| Compound | Symmetry | System | Theory | Remark | Electron work function [eV] | experiment |
|---|---|---|---|---|---|---|
| TlPd₅As | P4/mmm | (001) surface, terminated by 2 Pd over As | r²SCAN | - | 5.01 | - |
| Co₆Ti₅Sc | Immm | (001) surface, 6.3 Å thick film | r²SCAN | doubtful | 4.33 | - |
| FeLaSi | P4/nmm | (001) surface, terminated by La over Si | r²SCAN | - | 2.14 | FeLaSi (P4/nmm): work function = 3.2 eV (powder) |
| SmAuSn | P63mc | (0001) surface, ending in half a plane of Sm over Sn | r²SCAN | - | 2.68 | - |
| Al₈Ca₃Sr | R3m | (011̄2) surface, terminated by a half-occupied layer of Al over 2 Ca | r²SCAN | - | 2.75 | - |
| Gd2Re3B6 | C2/c | (001) surface, ending in half a plane of Re over Gd | r²SCAN | - | 3.37 | - |
| hcp Ag | - | (202̄1) surface | r²SCAN | - | 4.28 | Ag (fcc, Fm-3m): work function = 4.26 eV |
| Au₃BaLi₂ | Cmcm | (110) surface | GGA-PBEsol | - | 3.13 | - |
| CrB-type PtHf | - | (110) surface | r²SCAN | - | 4.41 | - |
| AuCaAs | P6̄m2 | (112̄0) surface, 6.5 Å thick film | HSE12s | doubtful | 3.85 | - |
| Mo₃W₈Ta | C2/m | (001) surface, terminated by W₂Mo over W₂Mo and W₂Mo | r²SCAN | - | 4.72 | - |
| WV₄Ti | C2/m | (301̄) surface | r²SCAN | - | 3.71 | - |
| GaAuBa | P2₁3 | (210) surface | r²SCAN | - | 3.09 | - |
| AuCaP | P6₃/mmc | (101̄2) surface | r²SCAN | - | 3.35 | - |
| TaTiB₂ | Pmmm | (103) surface | r²SCAN | - | 4.61 | - |
| Ti₄Sr₄O₁₁ | Amm2 | (111) surface, terminated by Sr₂O₅ over 2 Ti | r²SCAN | - | 2.92 | - |
| In₄Au₅Ni | C2/m | (010) surface, 8.0 Å thick film | HSE | doubtful | 4.29 | - |
| AlRh₅Sc₂B₂ | P4/mbm | (110) surface, terminated by Sc (out of ScRh₂) over 2 Rh | r²SCAN | - | 4.36 | - |
| PbAgEr | P6̄2m | (112̄1) surface, terminated by 2 Pb over 2 Er | r²SCAN | - | 4.08 | - |
| NiLa₂Sb | Pnma | (100) surface, terminated by Sb over La | r²SCAN+rVV10 | - | 3.27 | - |
| PtPdSr | Imma | (011) surface, terminated by Pd over Sr | r²SCAN | - | 2.95 | - |
| Pt₂PdMn | P4/mmm | (111) surface | r²SCAN | - | 4.98 | - |
| CuPd₂Fe | I4/mmm | (100) surface, 5.8 Å thick film | HISS | doubtful | 4.38 | - |
| CaFe2P2 | I4/mmm | (001) surface, ending in Ca over P | r²SCAN | - | 2.93 | - |